Task: estimate the MACE-MPA-0 (machine-learned potential) result for Ir3Rh3Pt (space group R-3).
Answer: Hill-averaged shear modulus G_H 167.3 GPa, E_Hill 430.6 GPa, single-crystal elastic constant C11 576.6 GPa, single-crystal elastic constant C12 225.7 GPa, single-crystal elastic constant C13 205.8 GPa and single-crystal elastic constant C33 603.2 GPa

Task: estimate the r2SCAN+rVV10 result for C18H12BrNO3 (space group P1).
Answer: valence-band separation E_v1 − E_v2 0.13 eV

Task: estimate the r²SCAN result for Hf₂Zr₂Ni₂In₅ (space group P2/m).
Answer: plasma energy 2.96 eV, rms Fermi velocity ⟨v_F²⟩^(1/2) 3.92 ×10⁵ m/s, ρλ 24.2 ×10⁻¹⁶ Ω m², lowest free-carrier plasma energy 2.21 eV, ω_p,max 3.96 eV and resistivity scaling figure of merit ρλ for the best axis 14.8 ×10⁻¹⁶ Ω m²

Q: What does HSE06+D3 give for CH2ClF (space group P21) (at 1 GPa)?
A: The V/N is 12 Å³ per atom.
Measurements on CH2ClF (P21) at ambient pressure find a volume of 13.39 Å³/atom (30 K, diffraction).

Q: What does r²SCAN give for Pt₇Al₂Sn (space group I4/mmm) (remark: metallic, and in good metals electrons carry most of the heat)?
A: The K/μ is 3.26, the longitudinal sound velocity is 4.22 km/s, the shear sound velocity is 1.97 km/s, the average acoustic velocity is 2.22 km/s, the characteristic Debye temperature Θ is 261 K and the minimum lattice contribution to the thermal conductivity is 0.71 W/(m·K).

Q: What does r2SCAN+D3(BJ) give for HfS3 (space group P21/m) (+4.5% uniaxial strain along [010], other dimensions held)?
A: The wavenumber of the lowest-lying optical phonon at the Brillouin zone centre (negative if imaginary) is 70.50 cm^-1.

Q: What does r2SCAN+rVV10 give for C₂H₃KN₄O₄ (space group P2₁/c)?
A: The formation enthalpy is -0.4 eV per atom.

Q: What does r²SCAN give for Ba₂Zn₅Si (space group Cmcm)?
A: The absorption cross section per unit volume of a small sphere in water from 400 to 700 nm is 20 μm²/μm³ and the absorption cross section per unit volume of a small sphere in water from 700 to 1350 nm is 4.9 μm²/μm³.

Q: What does r²SCAN give for GeAs₂O₇ (space group P1̄)?
A: The hole band mass in a direction inclined at 6° to [100] is 3.0 mₑ, the m_h* at 9° from [111] is 7.7 mₑ and the m_h* at 10° from [011̄] is 20 mₑ.

Q: What does r²SCAN give for Sr2Pd4PtSn3 (space group P-4m2)?
A: The R at λ = 450 nm is 47 %, the R at λ = 550 nm is 57 %, the R at λ = 633 nm is 62 % and the R at λ = 650 nm is 62 %.

Task: estimate the r²SCAN result for La2Ni2InAl (space group Cm).
Answer: imaginary part of the interband dielectric function at 3 eV 15 and imaginary part of the interband dielectric function at 5 eV 6.8

Q: What does r2SCAN with HSE06 band edges give for the Pb_Zr defect in antiferroelectric PbZrO₃?
A: The full width at half maximum of the emission band at 300 K for electron capture at charge -1 is 0.65 eV.

Q: What does r2SCAN+rVV10 shifted to the HSE06 gap give for K₂Al₂Sb₃ (space group P2₁/c)?
A: The theoretical absorption onset relative to the band gap is 0.32 eV, the threshold energy for direct absorption of 10 per micrometer is 2.50 eV, the linear absorption coefficient (direct transitions, 589 nm) is 2.9 per μm and the theoretical maximum power conversion efficiency of a 0.5 μm thick solar cell from direct absorption is 21.0 %.

Q: What does r²SCAN give for S-MgCuAl₂?
A: The rms displacement of Al along the a axis at 298 K is 0.087 Å, the u_rms(Al) along b at 298 K is 0.089 Å and the root-mean-square displacement of aluminum along the c axis at 298 K is 0.079 Å.

Q: What does PBEsol give for Ta₂Mo₂CN₃ (space group Pmm2)?
A: The V/N is 10 Å³ per atom.

Task: estimate the HSE06 result for MgNpBr6 (space group C2/m).
Answer: theoretical energy band gap 2.8 eV

Q: What does r2SCAN+rVV10 give for a bilayer with MoS₂ on top of BiOI?
A: The areal binding energy is 14.1 meV/Å², the d_interlayer is 3.59 Å and the interface dipole energy is 0.0784 eV.

Q: What does r2SCAN+rVV10 give for P63/mmc CuScO2(11-22) on Fd-3m Ge(100), fit 3?
A: The work per unit area to separate the interface into two free surfaces is 1.44 J/m2, the shortest interatomic distance across the interface is 1.85 Å and the interface dipole potential is -0.500 eV.

Q: What does r2SCAN+rVV10 give for PbC₂O₄·2H₂O (space group Pnma)?
A: The energy above hull (E_hull) is 55 meV per atom, the cohesive energy E_c is 4.64 eV per atom, the ρ is 4.06 g/cm^3 and the formation energy per atom including spin-orbit coupling is -1.159 eV per atom.

Task: estimate the r2SCAN+U result for Ca₂FeMoO₆ (space group C2/m).
Answer: Fe–O nearest-neighbor distance 2.06 Å

Task: estimate the r²SCAN result for La₄AgCu₆S₁₀ (space group P1̄).
Answer: Cu–S nearest-neighbor distance 2.25 Å, Ag–S nearest-neighbor distance 2.68 Å and La–S nearest-neighbor distance 2.87 Å

Task: estimate the BLYP+D3 result for KBa₂PO (space group P4/mmm).
Answer: formation enthalpy -1.7 eV per atom

Q: What does optB86b-vdW give for MnRh₂In (space group P4/mmm) (+2% biaxial strain in the (001) plane, other dimensions held)?
A: The density of electronic states g(E) within roughly 0.2 eV on either side of the Fermi level is 0.741 states/eV per atom, the avg. Fermi velocity v_F is 2.300 10⁵ m/s, the spin polarization near E_F is 66.43 %, the max. atomic spin moment m_s is 3.619 μB, the E_strained − E_unstrained is 13.28 meV per atom and the average of the two in-plane principal stresses (tension taken as positive) is 6.721 GPa.

Task: estimate the r2SCAN+rVV10 with HSE06 band edges result for Te vacancy in HgCd3Te4 (space group P-43m) (remark: further charges may be stable).
Answer: (2+/0) charge transition level above the VBM 0.49 eV and (2+/0) charge transition level below the CBM 0.63 eV

Q: What does r2SCAN with spin–orbit coupling give for holes in Ba₂Ca₂Sb₂O (space group I4/mmm) (remark: The undoped crystal's own electrons and holes change the coefficient by 10 μV/K or more up to 10¹⁸ per cm³ at 600 K and up to 10¹⁹ at 900 K, and the second set's often at heavier doping and lower temperature too. Those values hang on the gap, and on giving electrons and holes the same relaxation time. r2SCAN usually makes a gap too narrow. HSE06 gives these bands a gap of 0.72 eV)?
A: The 300 K Seebeck coefficient when doped to 1e+18 carriers per cubic centimeter is 361 μV/K, the 300 K Seebeck coefficient when doped to 1e+19 carriers per cubic centimeter is 179 μV/K, the 300 K Seebeck coefficient when doped to 1e+20 carriers per cubic centimeter is 54 μV/K and the 300 K Seebeck coefficient when doped to 1e+21 carriers per cubic centimeter is 21 μV/K.

Q: What does PBEsol give for HP3-SiS₂?
A: The theoretical energy band gap is 2.9 eV.

Task: estimate the PBEsol result for Gd₃HfO (space group P4̄m2).
Answer: formation enthalpy -1.1 eV per atom

Task: estimate the r²SCAN result for the Ba₃(BO₃)As (0001) surface (space group P6₃/mmc) (outermost layer half a plane of As, subsurface Ba).
Answer: occupied surface-state energy referenced to the valence band top 0.97 eV, unoccupied surface-state position below the conduction band edge 0.63 eV and half the trace of the surface stress tensor (tensile positive) -0.2 N/m

Q: What does r²SCAN give for CoIr₃ (space group Pmm2)?
A: The absolute local spin moment on Co including SOC is 2.15 μB and the net μ_spin (SOC) is 2.97 μB per formula unit.

Task: estimate the r²SCAN result for Sr2LuSbO6 (space group C2/m) (on the lattice of Sr2LuBiO6).
Answer: wavenumber of the lowest-lying optical phonon at the Brillouin zone centre (negative if imaginary) 49.86 cm^-1, ⟨ε_∞⟩ 3.779 and long-wavelength refractive index n_∞ averaged over polarisation directions 1.944

Task: estimate the PBEsol result for La2Cu2Mg (space group Immm).
Answer: density of electronic states g(E) within roughly 0.2 eV on either side of the Fermi level 0.792 states/eV per atom

Q: What does DD-RSH-CAM give for the Ge_P defect in Ca₅P₈ (space group C2/m) (site 4i at 0.45 0 0.34)?
A: The (+/-) charge transition level above the VBM is 0.20 eV and the (+/-) charge transition level below the CBM is 1.78 eV.